Calculated properties

When crystalline IrMo on amorphous HfSiO4 is calculated with r²SCAN with HSE06 band edges (remark: a learned potential made the glass; doubtful), the Schottky barrier height for holes is 4.141 eV.

We ran r2SCAN on Zn4Pt5Rh in P4/mmm, #123 and found that its worst-axis ρ_0λ is 17.9 ×10⁻¹⁶ Ω m² and its spin polarization of the current is 25 %.

When CrK2H2F8 in P21/c, #14 is calculated with r²SCAN+U, the Curie temp. is 0.64 K, the mean-field ordering temperature is 1.3 K, the Θ_CW is 1.3 K, the total magnon bandwidth W_mag is 0.65 meV, the spin-wave stiffness coefficient is 0.95 meV Å² and the A_ex is 0.00 pJ/m.

We ran PET-OMAD-S (machine-learned potential) on ScGe in Cmcm (+4.5% shear strain between [001] and [100]) and found that its min. optical phonon freq. at Γ (imag. as negative) is 106.5 cm-1.

When Ba2RhH5 in I4mm is calculated with r2SCAN, the principal component of the electric field gradient at the barium site is 5.93 ×10²¹ V/m², the (V_xx − V_yy)/V_zz at the Ba site is 0.83, the abs(C_Q) for Ba is 33.9 MHz, the highest Ba NQR frequency is 18.8 MHz, the principal component of the electric field gradient at the rhodium site is -2.91 ×10²¹ V/m² and the (V_xx − V_yy)/V_zz at the Rh site is 0.00.

We ran r²SCAN+U on UCd2Na3O6 in C2/m, #12 and found that its net magnetization is 0.073 T.

When the TcGaO4(110) surface in I41md, #109 is calculated with r2SCAN, the vacuum work function is 6.21 eV.

When the Cd3Se2S(010) surface in Cc, #9 (Cd2SeS termination above Cd2Se2, from the bulk band edges) is calculated with r²SCAN+rVV10, the surface ionisation energy is 6.05 eV.

We ran r²SCAN+U+rVV10 on NiRe2O8·4H2O in P-1, #2 and found that its bulk modulus K is 23 GPa.

When a neutral F vacancy (site 1 of 2) in Ba2GeTe2F2 in P-4m2 (28-atom cell, from the pure elements) is calculated with SevenNet-0 (machine-learned potential), the formation energy is 4.73 eV.

When Zn2LaSr in P4/mmm, #123 is calculated with r2SCAN, the magnetic moment per atom is 0.07 Bohr magnetons per atom.

When the (100) surface of KSn(C2O4)F in P21/c (ending in Sn over O) is calculated with r²SCAN+rVV10, the surface energy per unit area is 0.17 J/m^2.

When a-ZnO-Al2O3-In2O3 (molar ratio 69.3:15.7:15) is calculated with r²SCAN+rVV10 (remark: a learned potential made the glass), the specific mass is 5.30 g/cm^3.

When YIr (Pm-3m) is measured, the formation enthalpy is -132 kJ/mol, or -0.683 eV/atom (powder, direct synthesis calorimetry at 1473 K). When B2 YIr in Pm-3m is calculated with vdW-DF2, the formation energy from the elements is -1.04 eV/atom.

We ran HSE06 on an aluminum atom occupying a titanium lattice site in LiNbO3-type TiZnO3 in R3c, #161 and found that its (+/-) charge transition level above the VBM is 0.69 eV and its (+/-) charge transition level below the CBM is 3.88 eV.

When CaRh6Ge4 in P-6m2 is calculated with r2SCAN, the bulk modulus K is 184 GPa.